First-principles data

Ca2HfTiO6 [P21/c], at 300 K | r²SCAN | lattice thermal conductivity 4.1 W m-1 K-1 | isotopically pure lattice thermal conductivity 4.1 W m-1 K-1 | phonon thermal conductivity for a grain size of 100 nm 3.2 W m-1 K-1 | phononic thermal diffusivity 1.5 mm²/s | heat capacity at constant volume (C<sub>v</sub>) 2.75 MJ/(m³ K) | heat-capacity-weighted anharmonic linewidth (% of frequency) 2.6
Fr<sub>2</sub>AsOF<sub>5</sub> [I4mm], at 1.5 GPa | HSE (remark: doubtful) | harmonic average of the effective mass of holes over crystal directions 2.249 m0
La<sub>2</sub>IrAgIn [P2<sub>1</sub>/m] | r²SCAN | lanthanum 5d occupation number per atom 2.1 | occupied La 5d band center relative to the Fermi level -2.26 eV | lanthanum 4f occupation number per atom 0.2 | occupied La 4f band center relative to the Fermi level -1.89 eV | iridium 5d occupation number per atom 8.0 | occupied Ir 5d band center relative to the Fermi level -2.63 eV
PbMgMnBr<sub>6</sub> [P-31c] | r²SCAN+U+rVV10 | zz component of the Mn electric-field-gradient tensor in its principal axis system 0.159 ×10²¹ V/m² | electric field gradient asymmetry η at the manganese nucleus 0.00 | modulus of the manganese nuclear quadrupole coupling e²Qq/h 1.27 MHz | highest ν<sub>NQR</sub>(Mn) 0.381 MHz | zz component of the Br electric-field-gradient tensor in its principal axis system -17.4 ×10²¹ V/m² | electric field gradient asymmetry η at the bromine nucleus 0.59
tetragonal inverse spinel Zn<sub>2</sub>GeO<sub>4</sub>, evaluated at temperature T = 300 K | r²SCAN | lattice thermal conductivity 11 W m-1 K-1 | isotopically pure lattice thermal conductivity 11 W m-1 K-1 | phonon thermal conductivity for a grain size of 100 nm 5.0 W m-1 K-1 | phononic thermal diffusivity 3.7 mm²/s | heat capacity at constant volume (C<sub>v</sub>) 3.02 MJ/(m³ K) | heat-capacity-weighted anharmonic linewidth (% of frequency) 2.1
K2NaHfOF5 [I4mm] | HSE06+BSE | lowest direct exciton binding energy 2.288 eV | lowest bright exciton energy 5.167 eV | real part of the complex refractive index at 589 nm with excitonic effects 1.556
Er<sub>2</sub>GaTe [Cmcm] | Boltzmann equation in r²SCAN | r2SCAN BTE coherent share of κ<sub>lat</sub> at room temperature 2.16 % | average relative linewidth ⟨Γ/ω⟩ at room temperature from the r2SCAN phonon Boltzmann equation 1.06 %
monoclinic bismuth dioxide (100)/orthorhombic rubidium trisulfide (010) heterostructure | r²SCAN+rVV10 with HSE06 band edges | hole barrier from BiO<sub>2</sub> into Rb<sub>2</sub>S<sub>3</sub> -1.52 eV | electron barrier from Rb<sub>2</sub>S<sub>3</sub> into BiO<sub>2</sub> -1.61 eV
Al<sub>2</sub>NP [P3m1], (0001)-plane biaxial strain: -0.5% | HSE | calculated min. direct gap 0.595 eV
ZrRhSn [P-62c] | r²SCAN (remark: metallic, and in good metals electrons carry most of the heat) | ratio of bulk to shear moduli (K/G) 2.27 | longitudinal wave speed c<sub>L</sub> 5.19 km/s | shear wave velocity 2.73 km/s | average acoustic velocity 3.05 km/s | Debye temperature T<sub>D</sub> 341 K | κ<sub>min</sub> 0.83 W m-1 K-1
TaCr<sub>2</sub>–4H-SiC(0001) interface | r²SCAN | specific interfacial energy 2.13 J/m^2
body-centered cubic sodium(100) on a tetragonal BaNb<sub>4</sub>O<sub>6</sub>(001) substrate | r²SCAN+rVV10 | work of separation 1.34 J/m^2 | smallest cross-interface atomic separation 2.46 Å | work function of Na minus that of BaNb<sub>4</sub>O<sub>6</sub> -0.482 eV
MgZn2O3 [P3m1], +1% biaxial strain in the (0001) plane | HSE | calculated min. direct gap 2.815 eV [experiment: MgZn2O3 (alloy, P63mc): band gap = 3.99 eV (film, optical transmission)]
Hf<sub>2</sub>Zr<sub>4</sub>In<sub>3</sub>N<sub>3</sub> [C2/c] | r²SCAN | volume 17.2 Å3/atom
Ba<sub>2</sub>TiS<sub>4</sub> [P2<sub>1</sub>/m], Nb<sub>Ti</sub> | HSE (remark: further charges may be stable) | ε(0/+) − E<sub>v</sub> 2.44 eV | E<sub>c</sub> − ε(0/+) 0.86 eV
Ga<sub>5</sub>N<sub>3</sub>O<sub>3</sub> [Pmm2], in the Al<sub>5</sub>N<sub>3</sub>O<sub>3</sub> lattice | evGW0@r²SCAN | calculated energy band gap 4.05 eV
Zr<sub>3</sub>Ta<sub>2</sub>Ga<sub>3</sub> [P6<sub>3</sub>/mcm] | r²SCAN | ε<sub>2</sub>^inter(3 eV) 13 | ε<sub>2</sub>^inter(5 eV) 9.4
Ga<sub>2</sub>Al<sub>2</sub>Sb<sub>2</sub>O<sub>9</sub> [Pbam], evaluated at temperature T = 300 K | r²SCAN | phonon frequency below which 90% of the heat is carried for a grain size of 100 nm 425 cm^-1
V<sub>7</sub>O<sub>13</sub> [P-1], (001) facet, O-terminated, with V<sub>2</sub>O, O and O beneath | r²SCAN | work function Φ 4.64 eV
Tl<sub>2</sub>NpI<sub>4</sub>Br<sub>2</sub> [C2/m] | r²SCAN+U | energy above hull (E<sub>hull</sub>) 38 meV per atom | crystal density 5.81 g cm⁻³
Te [Cmmm] | HSE | calculated energy band gap 0.00 eV [experiment: Te (P3221): band gap = 0.32 eV]
C<sub>6</sub>H<sub>15</sub>N<sub>3</sub>OP<sub>2</sub> [P-3] | r²SCAN+rVV10 | C<sub>11</sub> 25.3 GPa | C<sub>12</sub> 8.2 GPa | C<sub>13</sub> 7.8 GPa | C<sub>33</sub> 17.0 GPa | C<sub>44</sub> 6.5 GPa | C<sub>14</sub> -1.0 GPa
Mn<sub>3</sub>Co<sub>4</sub>Si [I4/mmm], (100) facet | r²SCAN | surface energy γ 2.40 J/m^2
Sr<sub>2</sub>CdP<sub>2</sub> [Cmc2<sub>1</sub>] | r²SCAN | calculated direct band gap 1.31 eV